Computed values

Task: estimate the DFT (r2SCAN) result for Mn6Co5Ge (space group Cmmm).
Answer: bulk modulus 104 GPa

Q: What does DFT (r2SCAN) give for the barium calcium cobalt iodide Ba2Ca4Co6I3 (space group No. 187)?
A: The bulk modulus is 44 GPa.

Q: What does DFT (r2SCAN) give for Mg6GaO8 (space group Fm-3m)?
A: The bulk modulus is 148 GPa.

Q: What does r²SCAN+U give for the calcium chromium vanadium oxide Ca2CrVO6 (space group No. 14)?
A: The bulk modulus is 191 GPa.

Task: estimate the r²SCAN+rVV10 result for C16H15N3 (space group P-1).
Answer: bulk modulus 12 GPa

Task: estimate the DFT (r2SCAN) result for SrZr(PO4)2 (space group P-1).
Answer: bulk modulus 71 GPa

Task: estimate the DFT (r2SCAN) result for CaPtIn5 (space group P4/mmm).
Answer: bulk modulus 62 GPa

Q: What does DFT (r2SCAN) give for CaPt4Ga2 intermetallic (space group No. 136)?
A: The bulk modulus is 163 GPa.

Task: estimate the DFT (r2SCAN) result for BaMgPd2Ga2 intermetallic (space group No. 164).
Answer: bulk modulus 63 GPa

Q: What does PET-MAD-S 1.6 (machine-learned potential) give for the hafnium niobium silicide HfNbSi (space group No. 46)?
A: The bulk modulus is 148 GPa.

Task: estimate the rVV10 result for Hf2TiSe4S2 (space group P-1).
Answer: bulk modulus 37 GPa

Task: estimate the PET-OMat-S (machine-learned potential) result for Mg3Ga (space group Cmcm).
Answer: bulk modulus 41 GPa

Q: What does DFT (r2SCAN) give for Zr6RhGa2 (space group P-62m)?
A: The bulk modulus is 114 GPa.

Q: What does DFT (r2SCAN) give for hcp Ni?
A: The bulk modulus is 214 GPa.
Measurements on Ni (phase not stated) find a bulk modulus of 186.2 GPa (single crystal, 140 K, cubic, derived from single-crystal elastic constants).

Task: estimate the DFT (PBEsol) result for the lanthanum ruthenium antimonide LaRu2Sb2 (space group No. 139).
Answer: bulk modulus 122 GPa

Q: What does DFT (r2SCAN) give for KCuO (space group I4/mmm)?
A: The bulk modulus is 36 GPa.

Task: estimate the DFT (PBEsol) result for TaNbAl intermetallic (space group No. 107).
Answer: bulk modulus 166 GPa

Task: estimate the DFT (r2SCAN) result for olivine-type CaYGaO4.
Answer: bulk modulus 129 GPa

Task: estimate the DFT (r2SCAN) result for Y4GeSe3 (space group No. 139).
Answer: bulk modulus 79 GPa

Task: estimate the DFT (r2SCAN) result for the gadolinium platinum silicide GdPtSi (space group No. 109).
Answer: bulk modulus 129 GPa

Q: What does EAM (force field) give for Ti2Ni5Pd intermetallic (space group No. 21)?
A: The bulk modulus is 127 GPa.

Q: What does DFT (r2SCAN) give for Ti5CN4 (space group No. 166)?
A: The bulk modulus is 290 GPa.

Task: estimate the MACE-MPA-0 (machine-learned potential) result for W2Cr3Si (space group Amm2).
Answer: bulk modulus 229 GPa

Q: What does r²SCAN+D4 give for rhombohedral Sb2Se3 (space group No. 166)?
A: The bulk modulus is 33 GPa.
As measured, Sb2Se3 (Pnma) has a bulk modulus of 32.7 GPa (powder, pressure-volume equation of state).

Q: What does PET-OMAD-S (machine-learned potential) give for the potassium palladium telluride K2Pd3Te4 (space group No. 69)?
A: The bulk modulus is 21 GPa.

Task: estimate the DFT (r2SCAN) result for the calcium zirconium platinum germanide Ca2ZrPt3Ge4 (space group No. 115).
Answer: bulk modulus 111 GPa

Task: estimate the DFT (r2SCAN) result for Ca5ZnO6 (space group C2/m).
Answer: bulk modulus 124 GPa

Task: estimate the rVV10 result for the manganese tin tantalum sulfide MnSnTaS6 (space group No. 156).
Answer: bulk modulus 42 GPa

Q: What does DFT (r2SCAN) give for Rh4SbTe3 (space group No. 63)?
A: The bulk modulus is 139 GPa.

Task: estimate the r²SCAN+rVV10 result for the bismuth selenide Bi2Se (space group No. 164).
Answer: bulk modulus 37 GPa

Q: What does DFT (r2SCAN) give for Sc9InAl2 (space group P4/mmm)?
A: The bulk modulus is 66 GPa.

Q: What does B3LYP give for monoclinic Cu2GeS3?
A: The bulk modulus is 62 GPa.